DFT results

Co4Ni8Ga [C2/m] | DFT-r2SCAN | largest atomic moment: 2.00 μB | magnetisation: 1.01 T | size of the spin polarisation at Fermi level: 60 % | lead of parallel spins over the best other order: 31 meV per magnetic atom
CrNi2Ga2 [P4/nmm] | DFT-r2SCAN | largest atomic moment: 2.81 μB | magnetisation: 0.01 T | size of the spin polarisation at Fermi level: 1 %
CaV2O5 [Pmmn] | r2SCAN+U | largest atomic moment: 0.71 μB | magnetisation: 0.00 T | lead of parallel spins over the best other order: -15 meV per magnetic atom
Ba2HfNbTe6 [P2_1/c] | DFT-r2SCAN (remark: the magnetic order is undecided) | largest atomic moment: 0.86 μB | magnetisation: 0.04 T | size of the spin polarisation at Fermi level: 65 % | lead of parallel spins over the best other order: 1 meV per magnetic atom
Y5Bi3 [P6_3/mcm] | r2SCAN+rVV10 (remark: the magnetic order is undecided) | largest atomic moment: 0.27 μB | magnetisation: 0.06 T | size of the spin polarisation at Fermi level: 15 % | lead of parallel spins over the best other order: 2 meV per magnetic atom
MnIr8 [I4/mmm] | DFT-r2SCAN | largest atomic moment: 3.32 μB | magnetisation: 0.11 T | size of the spin polarisation at Fermi level: 5 % | lead of parallel spins over the best other order: 187 meV per magnetic atom
clinopyroxene CaCoGe2O6 | r2SCAN+U | largest atomic moment: 2.62 μB | magnetisation: 0.00 T | lead of parallel spins over the best other order: -3 meV per magnetic atom; vs experimental value: ordered moment 3.28 μB (for Co, 1.4 K, neutron powder diffraction)
Cu3NiO6 [Cmmm] | DFT-r2SCAN (remark: the magnetic order is undecided) | largest atomic moment: 0.95 μB | magnetisation: 0.26 T | size of the spin polarisation at Fermi level: 7 % | lead of parallel spins over the best other order: -2 meV per magnetic atom
beta-NiZn [Pm-3m] | r2SCAN+rVV10 (remark: the magnetic order is undecided) | largest atomic moment: 0.21 μB | magnetisation: 0.10 T | size of the spin polarisation at Fermi level: 10 % | lead of parallel spins over the best other order: 3.6 meV per magnetic atom
NaFeO2 (sodium ferrite) [Pna2_1] | r2SCAN+U | largest atomic moment: 3.70 μB | magnetisation: 0.00 T | lead of parallel spins over the best other order: -282 meV per magnetic atom; vs experimental value: ordered moment 4.2 μB (β, for Fe, 290 K); NaFeO2 (R-3m): saturation moment per atom 1.25 μB (in a saturating field, pulsed-field magnetization to 25 T)
AgCr2F7 [Imma] | DFT-r2SCAN | largest atomic moment: 2.38 μB | magnetisation: 0.00 T | lead of parallel spins over the best other order: -9 meV per magnetic atom
TlV2Cl8 [C2/m] | DFT-r2SCAN (remark: the magnetic order is undecided) | largest atomic moment: 1.28 μB | magnetisation: 0.10 T | size of the spin polarisation at Fermi level: 100 % | lead of parallel spins over the best other order: 2 meV per magnetic atom
Cs8Po [I4/m] | DFT-r2SCAN | largest atomic moment: 0.03 μB | magnetisation: 0.01 T
Li7Ti5O12 [C2/m] | DFT-r2SCAN | largest atomic moment: 0.65 μB | magnetisation: 0.00 T | size of the spin polarisation at Fermi level: 0.00 % | lead of parallel spins over the best other order: -14 meV per magnetic atom
Mg6MoTe35O78 [P1] | DFT-r2SCAN (remark: the magnetic order is undecided) | largest atomic moment: 0.82 μB | magnetisation: 0.01 T
vanadium dioxide(B) [C2/m] | DFT-r2SCAN | largest atomic moment: 1.03 μB | magnetisation: 0.34 T | lead of parallel spins over the best other order: 9 meV per magnetic atom
MnRhBe2 [Fm-3m] | DFT-r2SCAN | largest atomic moment: 3.31 μB | magnetisation: 0.92 T | size of the spin polarisation at Fermi level: 48 % | lead of parallel spins over the best other order: 49 meV per magnetic atom
Pd7Au3 [C2/m] | DFT-r2SCAN (remark: the magnetic order is undecided) | largest atomic moment: 0.21 μB | magnetisation: 0.09 T | size of the spin polarisation at Fermi level: 30 % | lead of parallel spins over the best other order: 1 meV per magnetic atom
La7V8O24 [P1] | DFT-r2SCAN (remark: the magnetic order is undecided) | largest atomic moment: 1.26 μB | magnetisation: 0.07 T | lead of parallel spins over the best other order: -26 meV per magnetic atom
Mn6Fe7 [I4/mmm] | DFT-r2SCAN | largest atomic moment: 3.41 μB | magnetisation: 0.13 T | size of the spin polarisation at Fermi level: 8 % | lead of parallel spins over the best other order: -52 meV per magnetic atom
Mn2SnSiO6 [P-1] | r2SCAN+U+rVV10 | largest atomic moment: 4.23 μB | magnetisation: 0.00 T | lead of parallel spins over the best other order: -21 meV per magnetic atom
Nb5NiGe3 [P6_3/mcm] | DFT-r2SCAN (remark: the magnetic order is undecided) | largest atomic moment: 0.41 μB | magnetisation: 0.05 T | size of the spin polarisation at Fermi level: 10 % | lead of parallel spins over the best other order: 1 meV per magnetic atom
MnFeSc2O6 [P321] | r2SCAN+U (remark: the magnetic order is undecided) | largest atomic moment: 3.88 μB | magnetisation: 0.32 T | lead of parallel spins over the best other order: -117.9 meV per magnetic atom
Sr3LaFe4Zn4As8 [P4mm] | DFT-r2SCAN | largest atomic moment: 2.80 μB | magnetisation: 0.00 T | size of the spin polarisation at Fermi level: 0.00 % | lead of parallel spins over the best other order: -178 meV per magnetic atom